{"compound": "α-calcium pentafluoroaluminate", "space_group": "C2/c, #15", "method": "HSE06, on the structure from r2SCAN", "high-frequency dielectric constant (HSE06)": 1.91}
{"compound": "tetragonal ThIrP", "space_group": "I4₁md, #109", "method": "r²SCAN", "volume per atom [Å^3/atom]": 20.1}
{"compound": "tetragonal Ca₂IrH₅", "space_group": "I4mm, #107", "method": "r2SCAN with independent particles and r2SCAN's gap", "independent-particle electronic dielectric constant": 6.30, "spread in the absorption edge across light polarizations [eV]": 0.28}
{"compound": "tetragonal CaMn₂C₂", "space_group": "I4/mmm, #139", "method": "r²SCAN", "largest local moment [Bohr magnetons]": 1.90, "magnetic polarization J [T]": 0.00, "unsigned degree of spin polarisation at EF [%]": 0.0, "magnetic energy difference ΔE = E_other − EFM (lowest-energy other order) [meV per magnetic atom]": -7.8}
{"compound": "tetragonal Rh₂MoO₆", "space_group": "P4₂/mnm, #136", "method": "r²SCAN", "volume per atom [Å^3/atom]": 10.7, "lab value": "volume = 10.68 Å³/atom (diffraction)"}
{"compound": "CaCrSiO5", "space_group": "C2/c", "method": "r²SCAN", "bulk modulus B0 [GPa]": 145}
{"compound": "hexagonal YGa₂", "space_group": "P6/mmm, #191", "system": "-2.25% biaxial strain in the (11-20) plane", "method": "LDA", "Fermi-surface average of vF [10⁵ m/s]": 6.217}
{"compound": "triclinic Mo₂Sb₃O₉(BO₃)", "space_group": "P1, #1", "system": "gap: G0W0, wavelength: 589, thickness: 500", "method": "an independent-particle absorption spectrum (r2SCAN, shifted to G0W0's gap)", "calculated blueshift of the optical absorption onset from the electronic band gap [eV]": 0.16, "index of refraction n for 589 nm light": 2.11, "refractive-index anisotropy at 589 nm": 0.124}
{"compound": "tetragonal RbNaBaH₄", "space_group": "I4mm, #107", "method": "rev-vdW-DF2", "volume per atom [Å^3/atom]": 18.6}
{"compound": "trigonal Tl₂PtS₂", "space_group": "P31m, #157", "method": "r2SCAN+rVV10", "ρ [g/cm³]": 9.20, "cohesive energy [eV atom⁻¹]": 3.79, "DOS at EF [per eV per atom]": 0.066}
{"compound": "AlB2-type yttrium diboride", "system": "at 12 GPa", "method": "GGA-PBEsol", "density of electronic states g(E) within roughly 0.2 eV on either side of the Fermi level [states/eV per atom]": 0.348, "Fermi-surface average of vF [10⁵ m/s]": 5.724, "ħω_p (directional average) [eV]": 5.436, "unscreened plasma energy in the basal plane [eV]": 5.701, "c-axis unscreened plasma energy [eV]": 4.862, "(ρλ)_avg over directions [10⁻¹⁶ Ω m²]": 10.65}
{"compound": "hexagonal MoPo₂Se₂", "space_group": "P-6m2, #187", "method": "r2SCAN+rVV10", "formation energy from the elements [eV atom⁻¹]": -0.32}
{"compound": "C14 Laves phase CaCd₂", "method": "r²SCAN", "ρ [g/cm³]": 5.89, "energy relative to competing phases [meV atom⁻¹]": -43, "cohesive energy [eV atom⁻¹]": 1.78, "DOS at EF [per eV per atom]": 0.42}
{"compound": "tetragonal CdZn₂V₆O₁₂", "space_group": "I4₁/a, #88", "method": "r2SCAN+U", "ρ [g/cm³]": 5.31, "energy relative to competing phases [meV atom⁻¹]": 7}
{"compound": "layered α-lithium aluminum oxide", "system": "-4.5% uniaxial strain along [0001], other dimensions held", "method": "GGA-PBEsol", "lowest optical-branch frequency at the BZ center (negative for an imaginary mode) [cm^-1]": 308.6}
{"compound": "α-bismuth", "method": "r2SCAN+D3(BJ)", "remark": "doubtful", "density of electronic states g(E) within roughly 0.4 eV on either side of the Fermi level [states/eV per atom]": 0.133}
{"compound": "2H-tungsten telluride", "space_group": "P6₃/mmc, #194", "system": "two-dimensional crystal, 1 layer", "method": "LDA", "cleaving energy [J/m²]": 0.24}
{"compound": "TbCo2Si2", "space_group": "I4/mmm", "method": "r²SCAN", "remark": "4f moments left out", "net magnetization [μB per atom]": 0.00}
{"compound": "cubic Li₂SrPb", "space_group": "Fm-3m, #225", "method": "r²SCAN", "ρ [g/cm³]": 5.39, "cohesive energy [eV atom⁻¹]": 2.45, "DOS at EF [per eV per atom]": 0.04}
{"compound": "KTa2O5", "space_group": "I41/amd", "method": "r²SCAN", "smallest principal plasma frequency ħω_p [eV]": 0.27, "flat-surface solar absorptance [%]": 55, "plasmonic figure of merit −ε′/ε″ at 633 nm": 0.00, "633 nm reflectivity [%]": 16, "visible light transmission (VLT) at 10 nm film thickness [%]": 87, "ΔR between polarizations at 633 nm [points]": 40}
{"compound": "monoclinic K₂Zn₃SnAs₄", "space_group": "Cm, #8", "method": "r2SCAN+rVV10, harmonic", "one-dimensional root-mean-square displacement of tin at 298 K from dispersion-corrected r2SCAN [Å]": 0.106}
{"compound": "cubic ytterbium orthovanadate", "space_group": "F-43m, #216", "method": "the Hubbard-I limit (on PBEsol, with multiplets scaled to measurement)", "Hubbard-I f-ion valence": 3, "valence-band-to-f charge-transfer energy in the Hubbard-I approximation [eV]": 4.2}
{"compound": "cubic BaPb₃Cl₈", "space_group": "Pm-3m, #221", "method": "an optimally tuned hybrid (PBE-based, with a spin-orbit correction)", "calculated direct–fundamental bandgap difference (optimally tuned hybrid functional) [eV]": 0.58}
{"compound": "tetragonal PdCuH", "space_group": "P4/mmm, #123", "method": "r²SCAN", "volume per atom [Å^3/atom]": 9.8}